{"compound": "In", "space_group": "No. 64", "method": "GGA-PBEsol", "resistivity ρ at 300 K [micro-ohm cm]": 18.3, "measured": "In (face-centred tetragonal, I4/mmm): resistivity 8.8 μΩ cm"}
{"compound": "MoPt", "space_group": "Pmma", "system": "+1.5% biaxial strain in the (010) plane", "method": "GGA-PBEsol", "resistivity ρ at 300 K [micro-ohm cm]": 21.5}
{"compound": "ThPt", "space_group": "Cmcm", "method": "r²SCAN", "resistivity ρ at 300 K [micro-ohm cm]": 14.8}
{"compound": "MoVC2", "space_group": "No. 164", "method": "GGA-PBEsol", "resistivity ρ at 300 K [micro-ohm cm]": 34.0}
{"compound": "B32 LiAl", "method": "r²SCAN", "resistivity ρ at 300 K [micro-ohm cm]": 39.3, "measured": "resistivity 27 μΩ cm (295 K)"}
{"compound": "B2 LuAu", "space_group": "No. 221", "system": "+3% biaxial strain in the (001) plane", "method": "r²SCAN", "resistivity ρ at 300 K [micro-ohm cm]": 20.5}
{"compound": "Ag", "space_group": "No. 225", "system": "-1.5% biaxial strain in the (001) plane", "method": "r²SCAN", "remark": "doubtful: the k-mesh, or the interpolation on it, may be too coarse", "resistivity ρ at 300 K [micro-ohm cm]": 1.7, "measured": "unstrained Ag (Fm-3m): resistivity 1.59 μΩ cm (bulk)"}
{"compound": "LiCu2Al", "space_group": "No. 225", "method": "r²SCAN", "resistivity ρ at 300 K [micro-ohm cm]": 4.3}